Computed values

Q: What does DFT-HSE06 give for Nb on Sn's site next to a vacancy of O in rutile SnO2 (space group P42/mnm)?
A: The metastable transition level above valence band (+3/+2) is 2.30 eV, the metastable transition level below conduction band (+3/+2) is 0.54 eV, the metastable transition level above valence band (+2/+1) is 2.24 eV and the metastable transition level below conduction band (+2/+1) is 0.60 eV.

Q: What does rev-vdW-DF2 give for W<sub>6</sub>S<sub>8</sub>Te<sub>3</sub>Se (space group Cm, #8)?
A: The density is 8.199 g/cm³, the mean distance to the nearest neighbour is 2.496 Å, the lattice constant a is 40.41 Å, the lattice constant b is 3.264 Å, the lattice constant c is 5.646 Å and the β of the conventional cell is 97.76 °.

Task: estimate the DFT-r2SCAN result for SrAl2ThO6 (space group R32).
Answer: volume 10.7 Å³ per atom

Task: estimate the r2SCAN+rVV10 result for a RuAl(110) (Pm-3m)/Rb<sub>2</sub>Se<sub>3</sub>(110) (Cmc2<sub>1</sub>) junction (remark: this method failed a lab check: work of separation).
Answer: work of separation 1.41 J/m²

Q: What does r2SCAN with HSE06 band edges give for Pt3Si on CdSe(0001) (remark: this method failed its lab check)?
A: The electron barrier is 0.04 eV and the hole barrier is 1.37 eV.

Task: estimate the DFT-r2SCAN result for La<sub>5</sub>AgSn<sub>2</sub> (space group I4/mmm, #139).
Answer: absorption of a small sphere in water (400 to 700 nm) 20 μm²/μm³ and absorption of a small sphere in water (700 to 1350 nm) 5.2 μm²/μm³

Q: What does DFT-r2SCAN give for Ta<sub>4</sub>Co<sub>5</sub>Sb<sub>5</sub> (space group I-4, #82)?
A: The energy above hull is 0.0 meV/atom, the cohesive energy is 5.18 eV/atom, the density is 10.65 g/cm³ and the formation energy with spin-orbit coupling is -0.306 eV/atom.

Q: What does DFT-r2SCAN give for U<sub>2</sub>Fe<sub>3</sub>Si<sub>5</sub> (space group Ibam, #72)?
A: The electrons per atom (filled shells, U 6d) is 3.1, the band centre from the Fermi level (filled shells, U 6d) is -3.57 eV, the electrons per atom (filled shells, U 5f) is 2.9, the band centre from the Fermi level (filled shells, U 5f) is -0.78 eV, the electrons per atom (filled shells, Fe 3d) is 7.0 and the band centre from the Fermi level (filled shells, Fe 3d) is -2.18 eV.

Task: estimate the r2SCAN+rVV10 result for HgZrI<sub>2</sub> (space group R3m, #160).
Answer: hole mass (in the ab plane) 0.44 m_e

Q: What does DFT-r2SCAN give for YNiGa<sub>3</sub>Ge (space group I4mm, #107)?
A: The interband ε2 (0.5 eV) is 78, the interband ε2 (0.75 eV) is 44, the interband ε2 (1 eV) is 29, the interband ε2 (1.25 eV) is 28, the interband ε2 (1.5 eV) is 28 and the interband ε2 (2 eV) is 32.

Task: estimate the DFT-r2SCAN result for Y<sub>2</sub>CoGe<sub>3</sub> (space group Cm, #8).
Answer: interband ε2 (0.5 eV) 54, interband ε2 (0.75 eV) 45, interband ε2 (1 eV) 35, interband ε2 (1.25 eV) 26, interband ε2 (1.5 eV) 29 and interband ε2 (2 eV) 21

Q: What does DFT-r2SCAN give for Ba<sub>3</sub>LaZn<sub>4</sub> (space group P4/mmm, #123)?
A: The density of states within about 0.2 eV of the Fermi level is 0.793 states/eV per atom.

Q: What does PBE0 give for Sb on Ge's site next to a vacancy of O in rutile GeO2 (space group P42/mnm)?
A: The metastable transition level above valence band (+3/+2) is 1.65 eV and the metastable transition level above valence band (+2/+1) is 1.57 eV.

Task: estimate the DFT-r2SCAN result for Ni<sub>5</sub>CuGa<sub>3</sub> (space group P6<sub>3</sub>/mcm, #193).
Answer: unscreened plasma energy of free electrons 4.34 eV, least unscreened plasma energy over polarisations 4.10 eV, lowest plasmon 14.89 eV, plasmonic quality −ε1/ε2 at 633 nm 0.53, sunlight absorbed by an opaque piece 39 % and daylight through a 10 nm film 40 %

Q: What does r2SCAN+rVV10 give for a GaAs(110) (F-43m)/YScO<sub>3</sub>(001) (Pnma) junction?
A: The work of separation is 1.45 J/m², the shortest distance across is 1.93 Å and the interface dipole is 1.09 eV.

Q: What does r2SCAN+rVV10 with HSE06 band edges give for Te on the Zn site in ordered Cd<sub>0.5</sub>Zn<sub>0.5</sub>Te (space group Cm, #8) (position 2a, x/a = 0.49, y/b = 0, z/c = 0.49)?
A: The emission width at 300 K (hole capture at charge -1) is 0.43 eV.

Q: What does r2SCAN+rVV10 give for BaInGeF (space group P4/nmm, #129) (temperature: 300 K)?
A: The frequency below which heat is carried in 100 nm grains (50%) is 52 cm-1 and the frequency below which heat is carried in 100 nm grains (90%) is 111 cm-1.

Q: What does DFT-r2SCAN give for Zr<sub>3</sub>GaO (space group Cmcm, #63)?
A: The magnetic moment is 0.00 μB per atom.

Task: estimate the DFT-PBEsol result for Y<sub>2</sub>NiGa (space group P4/mmm, #123).
Answer: density of states within about 0.2 eV of the Fermi level 0.576 states/eV per atom, shear modulus (Hill average) 36.49 GPa, Young's modulus (Hill average) 95.10 GPa, elastic constant C11 129.7 GPa, elastic constant C12 52.55 GPa and elastic constant C13 62.92 GPa

Task: estimate the HSE06+BSE result for BN (space group Fmm2, #42) (under biaxial strain of +1% in the (010) plane).
Answer: binding energy of the lowest direct exciton 0.717 eV, energy of the lowest bright exciton 4.994 eV and refractive index at 589 nm with excitons 2.217
In experiments on unstrained BN (F-43m), the refractive index is 2.1 (300 K, infrared). In experiments on unstrained BN (hexagonal, P63/mmc), the exciton binding energy is 150 meV (approximate).

Task: estimate the r2SCAN+U result for Na2PbNiF8 (space group Cmmm).
Answer: formation energy -2.45 eV per atom

Q: What does DFT-r2SCAN give for Pt<sub>2</sub>InSn<sub>2</sub> (space group P6<sub>3</sub>/mmc, #194)?
A: The mean Bader basin volume (Pt) is 24.1 Å³, the mean Bader basin volume (In) is 18.4 Å³ and the mean Bader basin volume (Sn) is 20.4 Å³.

Q: What does r2SCAN+rVV10 give for a neutral Sc vacancy in ScSb3Te6 (space group R-3m) (Sc-rich)?
A: The unrelaxed formation energy is 5.08 eV.

Q: What does r2SCAN+rVV10 give for C11H13BrO2Se (space group Cc)?
A: The energy above hull is 211 meV/atom, the cohesive energy is 4.61 eV/atom and the density is 1.96 g/cm³.